r2SCAN with spin–orbit coupling predicts that Co3GaN in Pm-3m has a spin-only magnetisation of 0.73 T.
r2SCAN with spin–orbit coupling predicts that Sc3TiCo4 in P4/mmm has a spin-only magnetisation of 0.15 T.
r2SCAN with spin–orbit coupling predicts that Cu3Au-type Mn3Sb has a spin-only magnetisation of 0.57 T.
r2SCAN with spin–orbit coupling predicts that MnCoNiAl in F-43m, no. 216 has a spin-only magnetisation of 1.24 T. Experimentally, MnCoNiAl (alloy, Pm-3m) has a saturation moment per atom of 1.17 μB (0 K, VSM at 1.5 T).
r2SCAN with spin–orbit coupling gives Co2VGe in Fm-3m, no. 225 a spin-only magnetisation of 0.75 T.
r2SCAN with spin–orbit coupling predicts that Cr2NiRh9 in P4/mmm has a spin-only magnetisation of 0.13 T.
r2SCAN with spin–orbit coupling gives AgPd2F6 in C2/m a spin-only magnetisation of 0.08 T.
r2SCAN with spin–orbit coupling predicts that KMn(PO4)2 in P-1, no. 2 has a spin-only magnetisation of 0.16 T.
r2SCAN with spin–orbit coupling gives FeCo5Ni2 in I4/mmm, no. 139 a spin-only magnetisation of 1.79 T.
r2SCAN with spin–orbit coupling gives Y2MnIr3 in R-3m, no. 166 a spin-only magnetisation of 0.34 T.
r2SCAN with spin–orbit coupling gives Sc6Fe2Cu in Immm, no. 71 a spin-only magnetisation of 0.09 T.
r2SCAN with spin–orbit coupling gives Ni2RhB in Cmcm, no. 63 a spin-only magnetisation of 0.16 T.
r2SCAN with spin–orbit coupling gives TiNi12Ga3 in P4/mmm, no. 123 a spin-only magnetisation of 0.17 T.
r2SCAN with spin–orbit coupling gives NiIr4CuGa2 in P4/mmm a spin-only magnetisation of 0.24 T.
r2SCAN with spin–orbit coupling predicts that Mn4Co3Rh in I4/mmm, no. 139 has a spin-only magnetisation of 1.97 T.
r2SCAN with spin–orbit coupling predicts that TiCoNiRh in Pmmm, no. 47 has a spin-only magnetisation of 0.39 T.